crystal; space group; case; lab value; method; remark; result
La3Pd2Ge4; C2/m; -; -; DFT (r2SCAN); -; "palladium electric field gradient (Vzz) 11.5 ×10²¹ V/m²; ηQ(Pd) 0.07; absolute value of eQV_zz/h at the palladium nucleus 184 MHz; highest Pd NQR frequency 55.0 MHz"
IrGe2; Fm-3m; (111) surface; -; DFT (r2SCAN); on (111), O next to Ge, H to Ir; "r²SCAN barrier height ΔE‡ for dissociating adsorbed H₂O 0.83 eV; r2SCAN activation energy for H₂O dissociation from the gas phase 0.67 eV; r2SCAN final-state (FS) energy of H₂O split into neighbouring adsorbates -0.24 eV; r2SCAN transition-state energy for H₂O dissociation 0.668 eV"
L12 ZrIr3; Pm-3m; -; volume = 15.33 Å³/atom (diffraction); DFT (r2SCAN); -; "relative volume increase due to zero-point motion 0.23 % of volume; equilibrium volume at 300 K 15.57 A^3/atom; density at 300 K 17.80 g/cc; static bulk modulus B0 288 GPa; bulk modulus B at 0 K 286 GPa; bulk modulus B at 300 K 281 GPa"
DyPt8P2; C2/m; -; -; DFT (r2SCAN); -; "phosphorus electric field gradient (Vzz) -3.26 ×10²¹ V/m²; ηQ(P) 0.60"
WSi₃C₄(010) surface; Cm; slab thickness = 6.2 Å; -; DFT-PBEsol; -; surface EA 4.63 eV
half-Heusler copper manganese antimonide; -; -; -; DFT (r2SCAN); -; "rms atomic displacement of manganese per Cartesian direction at 298 K 0.109 Å; rms atomic displacement of copper per Cartesian direction at 298 K 0.097 Å; rms atomic displacement of antimony per Cartesian direction at 298 K 0.084 Å"
Mg₂SiTe₄; I-42m; -; -; SevenNet-0 (machine-learned potential); doubtful: it relaxed to a cell whose proportions differ from the given one's by over 8%; "G_VRH 10.67 GPa; E_VRH 27.89 GPa; C11 32.04 GPa; C12 17.90 GPa; C13 20.04 GPa; C33 37.24 GPa"
HoOs₃IrP₁₂; R-3; temperature: 300; -; Boltzmann equation in r2SCAN; without scattering by electrons; "directionally averaged lattice thermal conductivity κL at 300 K from the r2SCAN phonon BTE 3.98 W m-1 K-1; minimum principal component of κph(300 K) from the BTE at the r²SCAN level 3.96 W m-1 K-1; κph anisotropy ratio (max/min, 300 K, r2SCAN-BTE) 1.01"